DFT results

compound, space group, case, method, remark, result, expt.
ordered PbZr₀.₅Ti₀.₅O₃, "R3m, No. 160", Nb_{Zr} defect, r²SCAN with HSE06 band edges, -, trap level E_t − E_v (1+/0) 3.26 eV; trap depth E_c − E_t (1+/0) 0.62 eV; trap level E_t − E_v (0/1-) 3.30 eV; trap depth E_c − E_t (0/1-) 0.58 eV, -
diamond-cubic Ge, Fd-3m, Al on Ge's site next to interstitial H, hybrid DFT (HSE06), -, complex binding energy for (Al_{Ge}–Hᵢ)⁰ from Al_{Ge}¹⁻ + Hᵢ¹⁺ (positive = bound) 0.68 eV, -
MnNiAs, P-62m, -, DFT (r2SCAN), -, phonon free energy F_ph(50 K) 31 meV atom⁻¹; phonon free energy F_ph(100 K) 27 meV atom⁻¹; phonon free energy F_ph(200 K) 9 meV atom⁻¹; phonon free energy F_ph(298 K) -20 meV atom⁻¹; phonon free energy F_ph(600 K) -153 meV atom⁻¹; phonon free energy F_ph(1000 K) -388 meV atom⁻¹, -
BiAgF₅, "C2/c, No. 15", -, DFT (r2SCAN), -, F 2p electron count per atom (filled states) 5.6; occupied F 2p band centre relative to the VBM -3.54 eV, -
MgRh4Zn2Ge, P4/mmm, -, DFT (r2SCAN), -, E_f -0.58 eV/atom, -
VAl₂ZnO₆, "C2/c, No. 15", -, r²SCAN+U and HSE06, -, ion-clamped dielectric constant 3.61; ε_0 − ε_∞ 14.5; refractive index 1.90; birefringence 0.124; normal-incidence reflectance below the band gap 0.096; electronic polarizability 12.1 Å³ per formula unit, -
alpha-FeO₂H, -, -, r²SCAN+U, -, "H rms displacement from equilibrium along a, ⟨u_a²⟩^(1/2), at 298 K 0.149 Å; root-mean-square displacement of hydrogen atoms along b at 298 K 0.152 Å; square root of the c-axis mean-square displacement (MSD) of H at 298 K 0.103 Å", -
Au₅Ag₂Cu₄, "C2/m, No. 12", -, DFT (r2SCAN), -, plasma frequency 7.73 eV; square root of the mean-square Fermi velocity 11.4 ×10⁵ m/s; ρλ 9.59 ×10⁻¹⁶ Ω m²; plasma frequency along the direction where it is lowest 7.41 eV; largest principal plasma frequency 8.00 eV; ρλ product along the best axis 8.91 ×10⁻¹⁶ Ω m², -
InHgAsSe, "R3m, No. 160", "As_{Se} defect, in the growth that favours it most", r²SCAN+rVV10 with HSE06 band edges, -, formation energy in the +1 charge state with the Fermi level at the valence band maximum 1.00 eV; formation energy in the 0 charge state with the Fermi level at the valence band maximum 0.79 eV; formation energy in the -1 charge state with the Fermi level at the valence band maximum 0.81 eV, -
TiGeO₄, "I4₁/a, No. 88", -, hybrid DFT (HSE06), -, unit-cell edge length a 4.675 Å; c-axis length 10.30 Å; density 5.445 g/cm³; mean nearest-neighbour distance 1.802 Å, -
NiLaN, "P4₂/mmc, No. 131", -, DFT-PBEsol, -, K_0 138 GPa, -
ordered AgGaTe₀.₅S₁.₅, "C2, No. 5", self-trapped hole, DFT (r2SCAN), no self-trapped carrier was found, polaron self-trapping energy 0.00 eV, -
ZnLiSb, "F-43m, No. 216", -, DFT (r2SCAN), -, modulus of rigidity 31.7 GPa; Young modulus 77.7 GPa; Poisson's ratio ν 0.23; density 5.05 g/cm³; bulk modulus −V(∂P/∂V) 47.4 GPa; universal elastic anisotropy (A_U) 0.22, "ZnLiSb (GaGeLi type, P63mc): density = 5.222 g/cm³"
ScAs3S6, P21/m, "(100) surface, ending in As over 2 S, from the bulk band edges", r²SCAN+rVV10, -, valence band maximum below the vacuum level 5.17 eV, -
Ga2SiPo, I-42d, -, r²SCAN+rVV10, -, volume per atom 26.7 A^3/atom, -
Pd₂MgY₂, "P4/mbm, No. 127", -, DFT (r2SCAN), -, density 6.19 g/cm³; energy relative to the most stable decomposition products 3 meV atom⁻¹; cohesion energy 4.41 eV/atom; Fermi-level density of states 0.71 per eV per atom, -
Co₃MnZrSc, "R3m, No. 160", -, r²SCAN + spin-orbit coupling, -, orbital moment of Co for c-axis magnetisation 0.077 Bohr magnetons, -
Pt₂RuTa₃, "Pmma, No. 51", -, DFT (r2SCAN), -, product of resistivity and electron mean free path along the least favourable axis 16.0 ×10⁻¹⁶ Ω m², -
ordered Hf₀.₅Ti₀.₅Nb₃, "Cmmm, No. 65", "W_{Nb} defect (next to 2 Hf, 10 Nb and 2 Ti), 1 in 24", DFT-PBEsol, -, substitution energy E_sub 0.02 eV, -
AlPtRhMg, "F-43m, No. 216", -, PET-OMat-S (machine-learned potential), -, frequency of the lowest Γ-point optical mode (negative values denote imaginary frequencies) 144.5 cm⁻¹, -
Zr6NiSi2, P-62m, -, DFT (r2SCAN), -, mean imaginary part of the interband dielectric function from 800 to 2500 nm 38, -
PtIrNiTa, "I-4m2, No. 119", -, DFT (r2SCAN), -, mean imaginary part of the interband dielectric function from 800 to 2500 nm 33, -
Tl₃AsSe₃, "P2₁3, No. 198", -, r²SCAN+rVV10, -, volume per atom 29.1 A^3/atom, Tl3AsSe3 (R3m): volume = 28.50 Å³/atom (diffraction)
amorphous SiO2/largely crystalline HfO2 with an oxide layer of 75% Sr and 25% Ta, -, -, DFT (r2SCAN), a learned potential made the glass, change in threshold voltage -0.908 V; additional thickness 2.672 Å; relative energy per cation (crystalline oxide = 0) -0.965 eV, -